compound; space group; system; experimental value; method; remark; result
SiAsSe; C2/m, monoclinic; -; -; AFQMC on cohesion (against r2SCAN+rVV10); -; correction by AFQMC to the cohesive energy -0.06 eV per atom
BaMnF4; I4_1/amd, tetragonal; -; BaMnF4 (Cmc21): volume 16.13 Å³/atom (296 K, diffraction); r2SCAN+U; -; volume 20.0 Å³/atom
TaNb5N6; R32, rhombohedral; -; -; r2SCAN meta-GGA; -; "lattice constant a 5.110 Å; lattice constant c 17.27 Å; density 9.306 g/cm³; mean distance to the nearest neighbour 2.221 Å"
MoIrSi; Pnma, orthorhombic; -; -; r2SCAN meta-GGA; -; "density 12.35 g/cm³; energy above competing phases -35 meV/atom; cohesive energy 6.37 eV/atom; states at Fermi level 0.27 per eV per atom"
Sr2Zn2As3; C2/m, monoclinic; Se-on-As substitution (Se_{As}), Wyckoff 4i, x = 0.35, y = 0, z = 0.71, growth conditions giving the defect its lowest formation energy; -; r2SCAN with HSE06 band edges; -; formation energy with Fermi level in mid gap 1.34 eV
Zn2NiV3O8; C2, monoclinic; -; -; r2SCAN+U; -; electron mass (normal to the bc plane) 7.4 m_e
C8H12CdN6O4S2; P2_1/c, monoclinic; -; -; r2SCAN+rVV10; -; mean electron mass 3.80 m_e
Fe6CoAl; P4/mmm, tetragonal; -; -; r2SCAN+SOC; -; "magnetic hardness parameter 0.21; spin magnetisation 2.14 T"
SrZnNiF6; P-31c, trigonal; -; -; HSE06 hybrid DFT; -; calculated least direct gap 6.43 eV
NbMoMn3P5; P2_1/m, monoclinic; -; -; r2SCAN+rVV10; -; energy of formation -0.71 eV/atom
RbSiH3; P21/m; -; -; HISS+SOC; -; calculated band gap 3.08 eV
InAs0.375P0.625/Si0.125Ge0.75Sn0.125 heterostructure, coherently strained to (110)-oriented In0.375Ga0.625As; -; -; -; HSE06+SOC; this method failed a lab check: barrier for electrons; electron barrier from the first layer into the second 0.0483 eV
Li2Ta2TeSe3; P3m1; -; -; r2SCAN meta-GGA; -; energy of formation -1.00 eV/atom
Ti4VN4; I4/m; (001) surface; -; r2SCAN meta-GGA; -; surface energy 1.66 J/m2
BeZnSi2P4; I-4, tetragonal; holes in the valence band; -; r2SCAN+SOC; -; "Seebeck coefficient at 600 K (doping 1e+18 per cm³) 657 μV/K; Seebeck coefficient at 600 K (doping 1e+19 per cm³) 459 μV/K; Seebeck coefficient at 600 K (doping 1e+20 per cm³) 266 μV/K; Seebeck coefficient at 600 K (doping 1e+21 per cm³) 102 μV/K"
PbBi; P4/nmm; -; -; optB86b-vdW; -; "density 10.83 g/cm³; states at Fermi level 0.49 per eV per atom"
(110)-oriented TiTa2O4N2 surface; P4_2/mnm, tetragonal; -; -; r2SCAN meta-GGA; -; surface ionization energy 7.16 eV
Cs2BaOs3O12; R-3m, rhombohedral; -; -; r2SCAN meta-GGA; -; "permittivity at 633 nm (ε1) 5.3; permittivity at 633 nm (ε2) 0.24"
K3CePu2S6; C2/m, monoclinic; -; -; r2SCAN+rVV10; -; "sizes of spin moments (with spin-orbit coupling, Ce) 1.00 μB; sizes of spin moments (with spin-orbit coupling, Pu) 4.55 μB; net spin moment (with spin-orbit coupling) 10.68 μB per formula unit"
α-quartz SiO2; P3221; (01-11) surface, ending in O over Si; -; r2SCAN meta-GGA; -; "empty surface states below conduction bottom 0.37 eV; tensile surface stress averaged over directions 1.3 N/m"
SrCaFe(PO4)2; P-1; at 600 K; -; r2SCAN+U; -; "lattice thermal conductivity within one 100 nm grain (a) 1.2 W/(m K); lattice thermal conductivity within one 100 nm grain (b) 1.3 W/(m K); lattice thermal conductivity within one 100 nm grain (c) 1.2 W/(m K)"
Zn3GaO4; I-42m, tetragonal; -; -; r2SCAN meta-GGA; -; "electrons per atom (filled shells, Zn 3d) 9.9; band centre from the Fermi level (filled shells, Zn 3d) -8.45 eV; electrons per atom (filled shells, Ga 4s) 0.6; band centre from the Fermi level (filled shells, Ga 4s) -8.56 eV; electrons per atom (filled shells, Ga 4p) 0.9; band centre from the Fermi level (filled shells, Ga 4p) -7.88 eV"
Pd2Tl3; P-3m1, trigonal; -; -; PET-OMat-S (machine-learned potential); -; lowest optical phonon at the zone centre (negative if imaginary) 48.67 cm⁻¹
Gd2Si2O7; P2_1/c, monoclinic; ion: H, by: interstitial, directions: 1; -; a search for hops corrected in HSE06 (with a learned potential, which alone relaxed some or all structures); -; migration barrier for interstitial H along the easiest path, by HSE06 1.06 eV
MnRh3Ga4; P4/mmm, tetragonal; -; -; r2SCAN meta-GGA; -; states at the Fermi level 0.27 per eV per atom
CsLuW2O8; P2/c; -; -; r2SCAN meta-GGA; -; "quadrupole coupling size (Lu) 641 MHz; highest NQR line (Lu) 132 MHz; field gradient Vzz (W) -37.9 ×10²¹ V/m²; field gradient's asymmetry (W) 0.14"
CaIn2P2(10-10)/SrTiO3(110); -; -; -; r2SCAN+rVV10 with HSE06 band edges; -; "valence offset (film less substrate) 3.51 eV; conduction offset (film less substrate) 1.31 eV"
amorphous Zn52Sn37W11 oxide; -; -; -; r2SCAN+rVV10; a learned potential made the glass; "density 6.354 g/cm³; Young's modulus 100.856 GPa; mean coordination of the cations 5.091; mean bond length 2.011 Å; formation energy -1.770 eV/atom"
In2GaAs3; C2/m; +1% biaxial strain in the (001) plane; -; DFT (PBEsol); -; "density of states within about 0.4 eV of the Fermi level 0.332 states/eV per atom; energy relative to the unstrained cell 2.001 meV/atom; mean in-plane stress, positive in tension 1.527 GPa"
MoF3; R-3c; -; density 4.64 g/cm³; r2SCAN+U; -; "shear modulus 20.1 GPa; Young's modulus 47.7 GPa; Poisson ratio 0.19; density 4.48 g/cm³; hydrostatic bulk modulus 22.2 GPa; universal anisotropy index 5.6"
Ca3Ga2Si3O12 garnet; -; -; -; r2SCAN meta-GGA; -; "shear modulus 93.6 GPa; Young's modulus 236 GPa; Poisson ratio 0.26; density 4.14 g/cm³; hydrostatic bulk modulus 164 GPa; universal anisotropy index 0.02"
LiCa2AuN2; P42/mnm; -; -; r2SCAN meta-GGA; -; "bulk over shear modulus 1.80; longitudinal sound speed 5.15 km/s; transverse sound speed 2.91 km/s; mean sound speed 3.24 km/s; Debye temperature 381 K; minimum lattice thermal conductivity 0.96 W/(m K)"